Computed values

Q: What does r²SCAN+rVV10 give for Rb4Cu3Br10 [I4/mmm] (remark: has imaginary modes)?
A: The largest imaginary phonon frequency is -85 cm⁻¹.

Task: estimate the r²SCAN with HSE06 band edges result for a N dopant on an O site in auric oxide (Au2O3) [Fdd2, #43] (Wyckoff 16b, (x, y, z) = (0.02, 0.33, 0.13)).
Answer: ZPL for capture of a valence-band hole (initial charge state -1) 1.94 eV, Franck-Condon shift dFC for capture of a hole by a center of charge -1 0.31 eV, average phonon energy ⟨ħω⟩ for hole trapping at a defect of charge -1 47 meV and emission peak energy for radiative hole capture in charge state -1 1.62 eV

Q: What does r²SCAN+rVV10 and r²SCAN give for minyulite (KAl2(PO4)2(OH)·4H2O)?
A: The frequency of the strongest IR mode is 3298 cm⁻¹, the highest infrared intensity among the vibrational modes is 2665 km/mol, the total integrated IR intensity is 25023 km/mol and the ωLO,max is 3802 cm⁻¹.

Task: estimate the HSE result for diffusion of Y-site Fe via Y vacancies in bixbyite yttria (q = -3, unpaired electrons: 5).
Answer: Em (3D) 2.31 eV and maximum saddle-point energy of jumps in which the solute moves 2.10 eV

Q: What does HSE give for Na2TlPaTe4 [P2/m, #10]?
A: The calculated band gap Eg is 0.94 eV.

Q: What does r²SCAN+rVV10 give for YICl2 [C2/m, #12]?
A: The average volume of yttrium atoms by Bader partitioning is 14.5 Å^3, the average volume of iodine atoms by Bader partitioning is 52.2 Å^3 and the average volume of chlorine atoms by Bader partitioning is 34.1 Å^3.

Task: estimate the r²SCAN+rVV10 result for Bi3SbSe6 [P21/m].
Answer: energy above the hull (EAH) 24 meV per atom, cohesive energy of the solid 3.04 eV per atom, density 6.94 g/cm³ and E_form (SOC) -0.297 eV per atom

Task: estimate the MACE-MPA-0 (machine-learned potential) result for Hf2Ta2WRu [P4/mmm, #123] (superlattice period 1 + 1).
Answer: average volume per atom 18.2 Å^3/atom

Q: What does r²SCAN+D3(BJ) give for a neutral S vacancy defect (next to 1 Hf and 2 Ti) in HfTiS2Se2 [Pm, #6] (24-atom simulation cell)?
A: The density of electronic states g(E) within roughly 0.4 eV on either side of the Fermi level is 0.406 states/eV per atom.

Task: estimate the HSE result for an Al self-interstitial in Ca3AlP3 [Pnma, #62] (remark: further charges may be stable).
Answer: (+2/+3) defect level above the top of the valence band 1.13 eV, (+2/+3) defect level below the bottom of the conduction band 0.43 eV, (+1/+2) defect level above the top of the valence band 1.30 eV, (+1/+2) defect level below the bottom of the conduction band 0.26 eV, (0/+1) defect level above the top of the valence band 1.54 eV and (0/+1) defect level below the bottom of the conduction band 0.02 eV

Task: estimate the r²SCAN+U+rVV10 result for CsNiI3 [P63/mmc].
Answer: electron occupation of the 5p subshell per cesium atom 6.0, mean energy of the filled cesium 5p states measured from the valence band edge -7.68 eV, electron occupation of the 3d subshell per nickel atom 8.5, mean energy of the filled nickel 3d states measured from the valence band edge -3.77 eV, electron occupation of the 5p subshell per iodine atom 5.5 and mean energy of the filled iodine 5p states measured from the valence band edge -1.64 eV

Task: estimate the HSE result for Ga3Al4P6As [R3m, #160] (biaxially strained by +2.4% in the (0001) plane).
Answer: (0001) out-of-plane strain -0.947 %

Q: What does r²SCAN give for RbAu4Ga4 [I4/m, #87]?
A: The ħω_p (intraband, unscreened) is 3.91 eV, the lowest principal unscreened plasma frequency is 3.60 eV, the energy of the lowest-lying plasmon is 10.37 eV, the solar absorptance αs (opaque) is 41 %, the visible light transmittance of a 10 nm film is 15 % and the width of the photon-energy range with hyperbolic dispersion is 0.00 eV.

Task: estimate the r²SCAN with spin–orbit coupling result for Fe14CoIr [Cmmm, #65].
Answer: net spin magnetization 2.44 T

Q: What does the RPA on a reaction (on r²SCAN's orbitals) give for Li2MgH4 [Pbam]?
A: The energy cost of H2 loss within the random-phase approximation (RPA) is 0.73 eV per molecule.

Task: estimate the r²SCAN+rVV10 result for InGeTe3 [P-31m].
Answer: ratio of bulk to shear moduli (K/G) 1.74, longitudinal elastic wave velocity (vl) 2.82 km s⁻¹, transverse elastic wave velocity vt 1.61 km s⁻¹, average sound velocity 1.79 km s⁻¹, ΘD 168 K and minimum phonon thermal conductivity 0.33 W/m-K
Measurements on InGeTe3 (R-3) find a longitudinal speed of sound of 2.573 km/s (polycrystal), a transverse speed of sound of 1.709 km/s (polycrystal) and a mean speed of sound of 1.891 km/s (polycrystal, Debye average of longitudinal and transverse speeds).

Task: estimate the PBE0 result for ScBiO3 [Cc, #9].
Answer: calculated band gap Eg 4.72 eV

Task: estimate the r²SCAN with spin–orbit coupling result for AgTeO3 [P2_1/m, #11].
Answer: intrinsic Seebeck coefficient at 900 K -739 μV/K

Q: What does r²SCAN shifted to the HSE06 gap give for EuH2P2O7 [C2/c, #15]?
A: The refractive index in the long-wavelength limit is 1.55, the ε∞ is 2.40, the index of refraction at 589 nm is 1.57, the long-wavelength refractive-index anisotropy is 0.057, the birefringence at 589 nm is 0.058 and the Abbe number is 48.

Q: What does r²SCAN give for SrZnAl2S5 [P2_1/c, #14]?
A: The heat of formation is -1.41 eV per atom.

Task: estimate the r²SCAN result for ScCrPd14 [P4/mmm, #123].
Answer: closest Cr–Pd contact distance 2.75 angstrom, first-neighbor distance r(Pd–Pd) 2.75 angstrom and closest Sc–Pd contact distance 2.76 angstrom

Task: estimate the PBEsol+DMFT at 600 K with a fixed double counting, paramagnetic result for Mn4NH3 [Pm-3m, #221] (double counting: fixed, bands: pbesol, kelvin: 600).
Answer: Eg (DMFT, paramagnetic) 0.0 eV, largest long-lived local moment along one axis in paramagnetic DMFT 3.25 Bohr magnetons and maximum root-mean-square z component of the instantaneous local moment in DMFT 3.47 Bohr magnetons

Q: What does r²SCAN+rVV10 give for C7H16F3NO3S [P-1]?
A: The electron effective mass along a direction 9° from [01−1] is 0.95 mₑ, the electron effective mass along a direction 12° from [1−1−1] is 1.0 mₑ and the electron effective mass along a direction 17° from [111] is 1.6 mₑ.

Task: estimate the r²SCAN result for SrBi2SnO6 [R3].
Answer: low-frequency dielectric constant 37.2